First-principles data

At the GGA-PBE level, SnSi4C5 in I-4m2 (+0.75% biaxial strain in the (001) plane) shows a theoretical E$_g$ (direct) of 1.209 eV.
At the MACE-MPA-0 (machine-learned potential) level, the titanium niobium nitride TiNb$_2$N$_3$ in P$\bar{6}$m2 shows a ΔE$_f$ of -1.21 eV per atom.
As measured, Ca2AuN (Cmcm) has a volume of 19.89 Å³/atom (diffraction). At the r²SCAN level, Ca2AuN in Cmcm shows a volume of 19.6 Å^3/atom.
According to HSE06, PbGeF$_8$ in R$\bar{3}$ has a theoretical minimum direct band gap of 4.71 eV.
According to GGA-PBEsol, RbO$_3$Br in R3m has a bulk modulus B of 20 GPa.
According to r²SCAN, the strontium osmium phosphide SrOs$_2$P$_2$ in I4/mmm has a shear elastic modulus of 52 GPa and an E-modulus of 134 GPa.
When SrF2 (Fm-3m) is measured, the formation enthalpy is -289 kcal/mol, or -4.177 eV/atom (298 K). According to PBE0, the strontium fluoride SrF$_2$ in P4/nmm has a ΔE$_f$ of -4.00 eV per atom.
According to r²SCAN+rVV10, K$_3$Pb$_3$Sn$_2$SiH$_3$ in P31m has a ρ of 5.11 g/cc, a decomposition energy (negative if stable) of 73 meV/atom and a cohesive energy per atom of 2.73 eV per atom.
According to PET-OMAD-S (machine-learned potential), intermetallic AgAuSn in I4/mmm has a bulk modulus B of 92 GPa.
According to r²SCAN+rVV10, MgTeO$_4$ in P2/c has a volume of 10.9 Å^3/atom.
According to r²SCAN, KLaNbMoO$_6$ in C2/m has a magnetic moment per atom of 0.00 μB/atom.
At the r²SCAN+rVV10 level, the indium aluminum telluride InAlTe$_3$ in Cc shows a volume of 34.0 Å^3/atom.
At the r²SCAN+rVV10 level, CH$_3$NH$_3$SnI$_3$ in Pm shows a ΔE$_f$ of -0.39 eV per atom.
At the r²SCAN+rVV10 level, HgMoTe in P63/mmc (no spin) shows a ΔE$_f$ of -0.12 eV per atom.
According to r²SCAN+rVV10, Tl$_2$PtI$_5$Cl in P2$_1$ has a magnetic moment per atom of 0.00 μB/atom.
According to HSE06, the barium cerium tungsten nitride BaCeW$_2$N$_6$ in Amm2 has a theoretical E$_g$ of 0.71 eV.